DFT results

Measurements on Ga2O3 (C2/m) find a standard entropy of 20.31 cal/(mol K) (β, 298 K) and a highest zone-centre phonon of 767.3 cm⁻¹ (beta, monoclinic, 293 K, polarized micro-Raman). r2SCAN, harmonic gives β-gallium(III) oxide (Ga2O3) [C2/m, no. 12] an entropy of lattice vibrations at 298 K at the r2SCAN level of 85.0 J/(mol K), a maximum Γ-point phonon frequency ω_max (r²SCAN, no non-analytic term correction) of 761 cm⁻¹, a r2SCAN imaginary soft-mode frequency (most negative value, 0 if none) of 0 cm⁻¹, a minimum optical phonon frequency at q = 0 (r2SCAN, imaginary given as negative) of 111 cm⁻¹, a phonon DOS centroid (r2SCAN) of 393 cm⁻¹ and a zero-point energy (r2SCAN) of 73.2 meV/atom.

When CaZnF4 (I41/a) is measured, the highest zone-centre phonon is 474 cm⁻¹ (scheelite, single crystal, 300 K, Raman scattering). r2SCAN, harmonic gives scheelite-type CaZnF4 an entropy of lattice vibrations at 298 K at the r2SCAN level of 153.6 J/(mol K), a maximum Γ-point phonon frequency ω_max (r²SCAN, no non-analytic term correction) of 481 cm⁻¹, a r2SCAN imaginary soft-mode frequency (most negative value, 0 if none) of 0 cm⁻¹, a minimum optical phonon frequency at q = 0 (r2SCAN, imaginary given as negative) of 79 cm⁻¹, a phonon DOS centroid (r2SCAN) of 256 cm⁻¹ and a zero-point energy (r2SCAN) of 47.5 meV/atom.

r2SCAN, harmonic predicts that Zr3Ni4Si4 [Immm, no. 71] has an entropy of lattice vibrations at 298 K at the r2SCAN level of 272 J/(mol K), a maximum Γ-point phonon frequency ω_max (r²SCAN, no non-analytic term correction) of 402 cm⁻¹, a r2SCAN imaginary soft-mode frequency (most negative value, 0 if none) of 0 cm⁻¹, a minimum optical phonon frequency at q = 0 (r2SCAN, imaginary given as negative) of 118 cm⁻¹, a phonon DOS centroid (r2SCAN) of 243 cm⁻¹ and a zero-point energy (r2SCAN) of 45.2 meV/atom.

r2SCAN, harmonic predicts that Hf4NbGe4 [Pnma, no. 62] has an entropy of lattice vibrations at 298 K at the r2SCAN level of 306.0 J/(mol K), a maximum Γ-point phonon frequency ω_max (r²SCAN, no non-analytic term correction) of 285 cm⁻¹, a r2SCAN imaginary soft-mode frequency (most negative value, 0 if none) of 0 cm⁻¹, a minimum optical phonon frequency at q = 0 (r2SCAN, imaginary given as negative) of 52 cm⁻¹, a phonon DOS centroid (r2SCAN) of 162 cm⁻¹ and a zero-point energy (r2SCAN) of 30.2 meV/atom.

r2SCAN, harmonic gives BaCuSb [P63/mmc, no. 194] an entropy of lattice vibrations at 298 K at the r2SCAN level of 133.2 J/(mol K), a maximum Γ-point phonon frequency ω_max (r²SCAN, no non-analytic term correction) of 162 cm⁻¹, a r2SCAN imaginary soft-mode frequency (most negative value, 0 if none) of 0 cm⁻¹, a minimum optical phonon frequency at q = 0 (r2SCAN, imaginary given as negative) of 62 cm⁻¹, a phonon DOS centroid (r2SCAN) of 102 cm⁻¹ and a zero-point energy (r2SCAN) of 19.1 meV/atom.

r2SCAN, harmonic predicts that La2Ir3Ge5 [Ibam] has an entropy of lattice vibrations at 298 K at the r2SCAN level of 366 J/(mol K), a maximum Γ-point phonon frequency ω_max (r²SCAN, no non-analytic term correction) of 265 cm⁻¹, a r2SCAN imaginary soft-mode frequency (most negative value, 0 if none) of 0 cm⁻¹, a minimum optical phonon frequency at q = 0 (r2SCAN, imaginary given as negative) of 67 cm⁻¹, a phonon DOS centroid (r2SCAN) of 145 cm⁻¹ and a zero-point energy (r2SCAN) of 27.1 meV/atom.

harmonic phonons (r2SCAN, with PBEsol+U's Born charges) predicts that Cu2NiO3 [Pmmn, no. 59] has an entropy of lattice vibrations at 298 K at the r2SCAN level of 126.0 J/(mol K), a CV(298 K) from r2SCAN harmonic phonons of 121.8 J/(mol K), a maximum Γ-point phonon frequency ω_max (r²SCAN, no non-analytic term correction) of 542 cm⁻¹, a r2SCAN imaginary soft-mode frequency (most negative value, 0 if none) of 0 cm⁻¹, a minimum optical phonon frequency at q = 0 (r2SCAN, imaginary given as negative) of 91 cm⁻¹ and a phonon DOS centroid (r2SCAN) of 309 cm⁻¹.